Reported measurements

formula, source, volume of the conventional unit cell
"Fe3P2O8 (P21/c, Z = 2, 10 K, diffraction)", lab-measured, "298.4 Å³, or 11.48 Å³ per atom"
"MgO (Fm-3m, 8 atoms per cell, diffraction)", lab-measured, "75.15 Å³, or 9.39 Å³ per atom"
"MgGeO3 (ilmenite, R-3, hexagonal axes, 30 atoms per cell, 40 K, X-ray powder diffraction)", lab-measured, "289.1 Å³, or 9.64 Å³ per atom"
"ZnTiO3 (ilmenite, R-3, hexagonal axes, 30 atoms per cell)", lab-measured, "311.1 Å³, or 10.37 Å³ per atom"
"Pr3Sb5O12 (I-43m, Z = 4, diffraction)", lab-measured, "1344 Å³, or 16.80 Å³ per atom"
"W3P (tetragonal, I-4, Z = 8)", lab-measured, "470.5 Å³, or 14.70 Å³ per atom"
"Os (hexagonal, P63/mmc, 2 atoms per cell, 291 K)", lab-measured, "28 Å³, or 14.00 Å³ per atom"
"PbHfS3 (Pnma, 20 atoms per cell, diffraction)", lab-measured, "467.9 Å³, or 23.40 Å³ per atom"
"WN (simple hexagonal, P-6m2, Z = 1, 298 K)", lab-measured, "20.48 Å³, or 10.24 Å³ per atom"
"BPd3 (Pnma, Z = 4, polycrystal, 293 K, Guinier powder X-ray diffraction)", lab-measured, "200.5 Å³, or 12.53 Å³ per atom"
"ZrB12 (cubic UB12 type, Fm-3m, Z = 4, single crystal, X-ray diffraction)", lab-measured, "406.4 Å³, or 7.82 Å³ per atom"
"BaCuB2O5 (C2, Z = 2, diffraction)", lab-measured, "234.7 Å³, or 13.04 Å³ per atom"
"NaPN2 (I-42d, Z = 4, quoted from Landskron et al.)", lab-measured, "172.5 Å³, or 10.78 Å³ per atom"
"AgCd (B2 (CsCl type), Pm-3m, Z = 1)", lab-measured, "36.76 Å³, or 18.38 Å³ per atom"
"Pt (fcc, Fm-3m, 4 atoms per cell, powder X-ray diffraction)", lab-measured, "60.36 Å³, or 15.09 Å³ per atom"
"CaMg(CO3)2 (dolomite, R-3, hexagonal axes, 30 atoms per cell, partly cation-disordered by heat treatment at 1200 C)", lab-measured, "318.8 Å³, or 10.63 Å³ per atom"
"Cr3Ru (A15, Pm-3n, 8 atoms per cell)", lab-measured, "102 Å³, or 12.76 Å³ per atom"
"SnSb2Te4 (trigonal layered R-3m, R-3m, hexagonal axes, Z = 3, 300 K, hexagonal setting, powder X-ray diffraction)", lab-measured, "669.6 Å³, or 31.89 Å³ per atom"
"Sr3Rh2O7 (bilayered Ruddlesden-Popper, orthorhombic Bbcb, Ccce, 48 atoms per cell, 300 K, Bbcb setting, powder neutron diffraction)", lab-measured, "625.3 Å³, or 13.03 Å³ per atom"
"CaMg3(CO3)4 (huntite, R32, hexagonal axes, Z = 3, powder diffraction)", lab-measured, "611.6 Å³, or 10.19 Å³ per atom"